| Formula | Symmetry | System | lab value | Theory | Volume per atom [Å³ per atom] |
|---|---|---|---|---|---|
| cubic Cs<sub>2</sub>RbCoH<sub>6</sub> | #225 | - | - | r2SCAN | 16.8 |
| cubic magnesium cobalt sulfide (MgCo<sub>2</sub>S<sub>4</sub>) | #227 | - | - | r2SCAN | 16.6 |
| trigonal CdZnO<sub>2</sub> | #156 | - | - | B3LYP | 14.5 |
| monoclinic C<sub>4</sub>H<sub>8</sub>N<sub>10</sub>O<sub>6</sub> | #14 | - | volume 9.78 Å³/atom (173 K, diffraction) | r2SCAN+rVV10 | 9.1 |
| rhombohedral RbCO<sub>3</sub> | #167 | - | RbCO3 (P21/c): volume 15.37 Å³/atom (diffraction) | PET-OMat-S (machine-learned potential) | 21.3 |
| orthorhombic Cu<sub>3</sub>Mo<sub>13</sub> | #38 | - | - | MACE-MPA-0 (machine-learned potential) | 15.2 |
| SrLaAu2Ga2 | P-3m1 | - | - | r2SCAN | 24.7 |
| rhombohedral nickel(II) oxide (NiO) | #166 | -2.25% uniaxial strain along [11-20] | unstrained NiO (Fm-3m): volume 9.08 Å³/atom (diffraction) | SevenNet-l3i5 (machine-learned potential) | 9.3 |
| monoclinic K<sub>2</sub>Cr<sub>2</sub>NpS<sub>6</sub> | #12 | - | - | r2SCAN | 23.9 |
| rhombohedral NbCr<sub>2</sub>C<sub>2</sub> | #166 | +1.5% uniaxial strain along [1-100] | - | r2SCAN | 10.6 |
| ZnAl2Te4 | Fd-3m | - | - | r2SCAN | 27.5 |
| trigonal KAg<sub>3</sub>CdC<sub>6</sub>N<sub>6</sub> | #149 | +0.5% biaxial strain in the (0001) plane | - | MS1 | 21.0 |
| tetragonal La<sub>2</sub>InAl<sub>2</sub> | #127 | - | - | r2SCAN | 27.3 |
| Hf2Ti2C3 | C2/m | - | - | SOGGA | 12.7 |
| YLu5Al2O2 | I4/mmm | - | - | MACE-MPA-0 (machine-learned potential) | 20.5 |
| orthorhombic Zr<sub>3</sub>MoSi<sub>2</sub> | #65 | - | - | PBEsol | 17.5 |